Computed values

Within DFT (r2SCAN), HfBe5 in P6/mmm (remark: without LO-TO splitting) is found to have a top zone-centre optical mode of 728 cm-1. HfPt2Cu in P4/mmm was studied in GAM (remark: without LO-TO splitting), where its top zone-centre optical mode equals 190 cm-1. Within N12, AuPd2Sn in P4/mmm (remark: doubtful: it relaxed to a cell whose proportions differ from the given one's by over 8%; without LO-TO splitting) is found to have a top zone-centre optical mode of 170 cm-1. Within DFT (PBEsol), CaAl2B2O7 in R32, #155 (pressurized to 2 GPa) (remark: without LO-TO splitting) is found to have a top zone-centre optical mode of 1287 cm-1. Within PET-OMat-S (machine-learned potential), V2Mn2C3 in C2/m, #12 (remark: without LO-TO splitting) is found to have a top zone-centre optical mode of 736 cm-1. Within DFT (r2SCAN), Nb3MoO6 in R3, #146 (remark: without LO-TO splitting) is found to have a top zone-centre optical mode of 583 cm-1. Cu2HgPbSe2Te2 in Fmm2 was studied in DFT (r2SCAN) (remark: without LO-TO splitting), where its top zone-centre optical mode equals 171 cm-1. Bi4As2Se3 in P-3m1, #164 (-3% uniaxial deformation along [1-100], cell otherwise fixed) was studied in SevenNet-l3i5+D3(BJ) (machine-learned potential) (remark: without LO-TO splitting), where its top zone-centre optical mode equals 202 cm-1. Within MACE-MPA-0 (machine-learned potential), ThCr2Si2-type LaCo2P2 in I4/mmm, #139 (pressurized to 2 GPa) (remark: without LO-TO splitting) is found to have a top zone-centre optical mode of 354 cm-1. Experimentally, LaCo2P2 (I4/mmm) at ambient pressure has a highest zone-centre phonon of 347.6 cm⁻¹ (single crystal, Raman). Cu3PS4 in Pmn21, #31 (biaxial ε∥ = -0.8%, (001) plane) was studied in DFT (r2SCAN) (remark: without LO-TO splitting), where its top zone-centre optical mode equals 504 cm-1. When unstrained Cu3PS4 (Pmn21) is measured, the highest zone-centre phonon is 539 cm⁻¹ (298 K, A' mode, IR and Raman). Within HSEsol, Rb2Cu2HfS4 in C222, #21 (remark: without LO-TO splitting) is found to have a top zone-centre optical mode of 396 cm-1. Pb4ZnS4Se in R3m, #160 was studied in SevenNet-l3i5 (machine-learned potential) (remark: without LO-TO splitting), where its top zone-centre optical mode equals 238 cm-1. InAl2BAs4 in Amm2, #38 was studied in PET-MAD-S 1.6 (machine-learned potential) (remark: without LO-TO splitting), where its top zone-centre optical mode equals 517 cm-1. Within vdW-DF-cx, half-Heusler TiIrAs (pressurized to 2 GPa) (remark: without LO-TO splitting) is found to have a top zone-centre optical mode of 260 cm-1. Within r2SCAN+rVV10, Ca6Se5 in C2/m, #12 (remark: without LO-TO splitting) is found to have a top zone-centre optical mode of 250 cm-1. Within rVV10, H3SBr in R3m, #160 (remark: without LO-TO splitting) is found to have a top zone-centre optical mode of 2123 cm-1.